Calculated properties

| Crystal | Space group | Case | Method | Result | measured |
|---|---|---|---|---|---|
| Li | Im-3m, #229 | - | PBEsol | unit-cell edge length a 3.426 angstrom; theoretical density 0.573 g/cm^3; ⟨dNN⟩ 2.967 angstrom; minimum first-shell coordination distance d_min of Li 2.967 angstrom; first-shell Li bond distance (max.) 2.967 angstrom | a = 3.509 Å (bcc, 293 K), density = 0.53 g/cm³ (bcc, 298 K) |
| vacancy-ordered double perovskite Cs₂TeI₆ | - | - | r2SCAN | unit-cell edge length a 11.90 angstrom; theoretical density 4.556 g/cm^3; ⟨dNN⟩ 3.235 angstrom | a = 11.709 Å (300 K, time-of-flight neutron powder diffraction), density = 4.83 g/cm³ (K2PtCl6 type, calculated from X-ray cell, X-ray powder diffraction) |
| Ta₂O₅ | Cmmm, #65 | F_O (site 3 of 3), 1 in 20 | PBE | unit-cell edge length a 3.893 angstrom; b 13.22 angstrom; lattice constant c 3.880 angstrom; average distance from the dopant site to its 2 nearest neighbors 2.100 angstrom; relative variation of the volume per atom 0.946 % | - |
| half-Heusler ScNiSb | - | +0.5% biaxial strain in the (111) plane | PBEsol | unit-cell edge length a 6.049 angstrom; theoretical density 6.763 g/cm^3; ⟨dNN⟩ 2.608 angstrom; minimum first-shell coordination distance d_min of Sc 2.607 angstrom; first-shell Sc bond distance (max.) 2.624 angstrom; strain perpendicular to the (111) plane -0.324 % | unstrained ScNiSb (F-43m): a = 6.07 Å (X-ray diffraction) |
| wurtzite CdS | P6₃mc, #186 | at 3 GPa | PBEsol | unit-cell edge length a 4.069 angstrom; lattice constant c 6.627 angstrom; theoretical density 5.050 g/cm^3; ⟨dNN⟩ 2.488 angstrom; minimum first-shell coordination distance d_min of S 2.488 angstrom; first-shell S bond distance (max.) 2.493 angstrom | CdS (greenockite, P63mc) at ambient pressure: density = 4.9 g/cm³ (298 K); CdS (wurtzite, P63mc) at ambient pressure: a = 4.135, c = 6.749 Å (298 K) |
| AlB₂P₂As | I-4m2, #119 | +1% uniaxial strain along [001] | PBEsol | unit-cell edge length a 3.430 angstrom; lattice constant c 15.36 angstrom; theoretical density 3.410 g/cm^3; ⟨dNN⟩ 2.084 angstrom; minimum first-shell coordination distance d_min of As 2.099 angstrom; first-shell As bond distance (max.) 2.099 angstrom | - |
| Mo₂Ru₃Co | Cm, #8 | +0.8% uniaxial strain along [010] | PBE | unit-cell edge length a 9.785 angstrom; b 2.766 angstrom; lattice constant c 6.387 angstrom; theoretical density 10.98 g/cm^3; ⟨dNN⟩ 2.629 angstrom; minimum first-shell coordination distance d_min of Co 2.615 angstrom | - |
| HfTaN₂ | P-3m1, #164 | - | PBEsol | unit-cell edge length a 2.980 angstrom; lattice constant c 5.813 angstrom; theoretical density 14.39 g/cm^3; ⟨dNN⟩ 2.235 angstrom | - |
| ordered Ga₁.₅Al₀.₅O₃ | Cm, #8 | +3.6% uniaxial strain along [100] | PBEsol | unit-cell edge length a 12.59 angstrom; b 2.978 angstrom; lattice constant c 5.709 angstrom; theoretical density 5.314 g/cm^3; ⟨dNN⟩ 1.862 angstrom; minimum first-shell coordination distance d_min of Ga 1.835 angstrom | - |
| fcc Pd | - | at 20 GPa | PBEsol | unit-cell edge length a 3.774 angstrom; theoretical density 13.15 g/cm^3; ⟨dNN⟩ 2.669 angstrom; minimum first-shell coordination distance d_min of Pd 2.669 angstrom; first-shell Pd bond distance (max.) 2.669 angstrom; relative volume change -7.599 % | Pd (Fm-3m) at ambient pressure: a = 3.891 Å, density = 12 g/cm³ (at STP) |
| Li2O | Fm-3m | at 2 GPa | PBEsol | unit-cell edge length a 4.551 angstrom; theoretical density 2.106 g/cm^3; ⟨dNN⟩ 1.971 angstrom; minimum first-shell coordination distance d_min of Li 1.971 angstrom; first-shell Li bond distance (max.) 1.971 angstrom; relative volume change -2.242 % | Li2O (CaF2 type, Fm-3m) at ambient pressure: density = 2.013 g/cm³; Li2O (Fm-3m) at ambient pressure: a = 4.57 Å (room temperature or extrapolated to static limit) |
| wurtzite GeC | P6₃mc, #186 | - | PBEsol | unit-cell edge length a 3.228 angstrom; lattice constant c 5.311 angstrom; theoretical density 5.863 g/cm^3; ⟨dNN⟩ 1.979 angstrom; minimum first-shell coordination distance d_min of C 1.979 angstrom; first-shell C bond distance (max.) 1.990 angstrom | - |
| α-quartz SiO2 | P3121 | -1.5% biaxial strain in the (0001) plane | PBEsol | unit-cell edge length a 4.884 angstrom; lattice constant c 5.467 angstrom; theoretical density 2.650 g/cm^3; ⟨dNN⟩ 1.620 angstrom; minimum first-shell coordination distance d_min of O 1.620 angstrom; first-shell O bond distance (max.) 1.625 angstrom | unstrained SiO2 (low quartz (α quartz), P3121): a = 4.913, c = 5.405 Å; unstrained SiO2 (quartz, P3121): density = 2.66 g/cm³ (specific gravity) |
| antifluorite Li₂Te | - | at 4.5 GPa | PBEsol | unit-cell edge length a 6.178 angstrom; theoretical density 3.986 g/cm^3; ⟨dNN⟩ 2.675 angstrom; minimum first-shell coordination distance d_min of Li 2.675 angstrom; first-shell Li bond distance (max.) 2.675 angstrom; relative volume change -12.03 % | Li2Te (fluorite, Fm-3m) at ambient pressure: a = 6.5 Å (X-ray diffraction), density = 3.39 g/cm³ (X-ray) |
| β-PbO₂ | - | at 1.5 GPa | r2SCAN | unit-cell edge length a 4.968 angstrom; lattice constant c 3.410 angstrom; theoretical density 9.437 g/cm^3; ⟨dNN⟩ 2.158 angstrom; minimum first-shell coordination distance d_min of Pb 2.158 angstrom; first-shell Pb bond distance (max.) 2.178 angstrom | PbO2 (plattnerite, rutile type, P42/mnm) at ambient pressure: density = 9.56 g/cm³; PbO2 (rutile, P42/mnm) at ambient pressure: a = 4.946, c = 3.379 Å |
| NiPt | R-3m, #166 | - | LDA | unit-cell edge length a 2.666 angstrom; lattice constant c 12.43 angstrom; theoretical density 16.53 g/cm^3; ⟨dNN⟩ 2.580 angstrom; minimum distance between any two atoms 2.580 angstrom | - |
| L12 FeNi₃ | Pm-3m, #221 | - | PBEsol | unit-cell edge length a 3.487 angstrom; theoretical density 9.086 g/cm^3; ⟨dNN⟩ 2.465 angstrom; minimum first-shell coordination distance d_min of Ni 2.465 angstrom; first-shell Ni bond distance (max.) 2.465 angstrom | a = 3.54 Å (L1_2) |
| zinc-blende ZnSe | F-43m, #216 | -2% uniaxial strain along [111] | PBEsol | unit-cell edge length a 5.612 angstrom; theoretical density 5.426 g/cm^3; ⟨dNN⟩ 2.420 angstrom; minimum first-shell coordination distance d_min of Se 2.420 angstrom; first-shell Se bond distance (max.) 2.434 angstrom; mean transverse normal strain 0.521 % | unstrained ZnSe (F-43m): density = 5.266 g/cm³; unstrained ZnSe (cubic, F-43m): a = 5.667 Å |
| ordered AlP₀.₅As₀.₅ | R-3m, #166 | - | PBEsol | unit-cell edge length a 3.606 angstrom; lattice constant c 18.14 angstrom; theoretical density 3.898 g/cm^3; ⟨dNN⟩ 2.548 angstrom | - |
| TaV₄Cr | F-43m, #216 | Mo_Ta, 1 in 4 | PBE | unit-cell edge length a 6.973 angstrom; average distance from the dopant site to its 16 nearest neighbors 2.915 angstrom; relative variation of the volume per atom -0.687 % | - |
| RuIr | P-6m2 | - | PBEsol | unit-cell edge length a 2.707 angstrom; lattice constant c 4.320 angstrom; theoretical density 17.77 g/cm^3; ⟨dNN⟩ 2.666 angstrom | - |
| BaGaSiH | Cm, #8 | - | PBEsol | unit-cell edge length a 7.356 angstrom; b 4.250 angstrom; lattice constant c 5.090 angstrom; theoretical density 4.929 g/cm^3 | - |
| alpha-Mg₃Sb₂ | - | - | PBE | unit-cell edge length a 4.598 angstrom; lattice constant c 7.270 angstrom | a = 4.582, c = 7.243 Å (La2O3 type, alpha form) |
| Al₃N₂P | P3m1, #156 | - | PBEsol | unit-cell edge length a 3.292 angstrom; lattice constant c 8.429 angstrom; theoretical density 2.938 g/cm^3; ⟨dNN⟩ 1.968 angstrom | - |